crystal	space group	system	theory	result	measured
ZnMo2O2(P2O7)2	P-421c	-	r2SCAN+U	maximum local magnetic moment 0.41 μ_B; J_s 0.00 T; FM stabilisation energy against the most favourable competing order -3 meV per magnetic atom	-
LiFeSiO4	Pc	-	r2SCAN+U	maximum local magnetic moment 3.84 μ_B; J_s 0.00 T; FM stabilisation energy against the most favourable competing order -2 meV per magnetic atom	-
ZnCu2Ge	Fm-3m	-	DFT (PBEsol)	electronic density of states near the Fermi level (within about 0.2 eV) 0.321 states/eV per atom; average band velocity magnitude at E_F 8.648 10⁵ m/s	-
AgBiP2Se6	R3	-	hybrid DFT (HSE06)	calculated VBM–CBM gap 2.3 eV	AgBiP2Se6 (R-3): band gap = 1.6 eV (an indirect gap, at 20 K, by optical transmission, on a thin flake)
body-centered cubic Mo	-	+1.6% isotropic strain within the (001) plane	DFT (r2SCAN)	average volume per atom 16 Å3/atom	unstrained Mo (Im-3m): volume = 15.57 Å³/atom (diffraction)
ilmenite NaSbO3	R-3	-	DFT (PBEsol)	shear modulus (VRH average) 37.41 GPa; Young's modulus (Voigt–Reuss–Hill average) 96.80 GPa; elastic constant C11 206.6 GPa; elastic constant C12 93.93 GPa; elastic constant C13 26.89 GPa	-
B2 IrAl	-	-0.5% isotropic strain within the (001) plane	PET-OMat-S (machine-learned potential)	average volume per atom 14 Å3/atom	-
Li3NbS4	P-43m	-	r2SCAN with independent particles and HSE06's gap	high-frequency dielectric constant ε_∞ in the independent-particle approximation 4.90; ν_d 10.9; polarization anisotropy of the absorption onset 0.00 eV; theoretical maximum solar cell efficiency for a film 500 nm thick 0.9 %; absorption coefficient at 589 nm 0.00 per μm	-